[HSE06] Cu2TlAlTe4 (space group I-42m, No. 121): calculated direct gap E_g,dir = 0.440 eV
[DD-RSH-CAM] SOI2 (space group P2_1/m, No. 11), on the lattice of SOBr2: calculated direct gap E_g,dir = 1.688 eV
[DD-r²SCANH] open-framework elemental silicon (Si24), +1.6% uniaxial strain along [010], other dimensions held: calculated direct gap E_g,dir = 1.231 eV [experiment: unstrained Si (Cmcm): smallest direct gap 1.39 eV (powder, optical absorption edge)]
[TPSSh] rutile germanium oxide (space group P4_2/mnm, No. 136), -2.25% biaxial strain in the (110) plane: calculated direct gap E_g,dir = 3.631 eV [experiment: unstrained GeO2 (rutile, P42/mnm): band gap 4.68 eV]
[HSE06+D3(BJ)] PdPbS4 (space group C2/m, No. 12), on the lattice of PdSnS4: calculated direct gap E_g,dir = 1.367 eV
[HSE06] LaScAu2O6 (space group P2/m): calculated direct gap E_g,dir = 1.317 eV
[HSE06] CsInBr2 (space group R-3m, No. 166), +0.75% biaxial strain in the (0001) plane: calculated direct gap E_g,dir = 3.740 eV, ΔE vs. the undeformed cell = 0.219 meV atom⁻¹, average in-plane stress (tensile positive) = 0.109 GPa
[r²SCAN] bismuth trioxide (space group P-42_1c, No. 114): calculated direct gap E_g,dir = 2.019 eV [experiment: band gap 2.58 eV (β, tetragonal)]
[HSE06] 4H-SiC (space group P63mc), +1.5% shear strain between [0001] and [1-100]: calculated direct gap E_g,dir = 4.367 eV, ΔE vs. the undeformed cell = 1.235 meV atom⁻¹, tangential stress = 2.564 GPa [experiment: unstrained SiC (3C, F-43m): smallest direct gap 6.0 eV (298 K)]
[HSE06] Ba2SrZr3O9 (space group P3m1, No. 156): calculated direct gap E_g,dir = 5.050 eV
[GW (G0W0 from PBEsol)] Ba2ZrGeO6 (space group P4/mmm, No. 123): calculated direct gap E_g,dir = 3.810 eV
[HSE06] Cs2SnPbSe6 (space group P1), +2% biaxial strain in the (001) plane, other dimensions held (remark: doubtful: it relaxed to a cell whose proportions differ from the given one's by over 8%): calculated direct gap E_g,dir = 1.514 eV, directional harmonic mean hole mass ⟨1/m_h*⟩⁻¹ = 2.009 m0, ΔE vs. the undeformed cell = 2.974 meV atom⁻¹, average in-plane stress (tensile positive) = 0.617 GPa
[EV93] CsMg3CdSb3 (space group Pmm2, No. 25): calculated direct gap E_g,dir = 0.787 eV
[GW (G0W0 from HSE06)] rubidium aluminate (space group I-42d, No. 122): calculated direct gap E_g,dir = 6.934 eV
[r²SCAN] InGaS2 (space group P21/m), +1.6% biaxial strain in the (010) plane: calculated direct gap E_g,dir = 1.617 eV
[MGGAC] Y2SiWO8 (space group I-4): calculated direct gap E_g,dir = 3.635 eV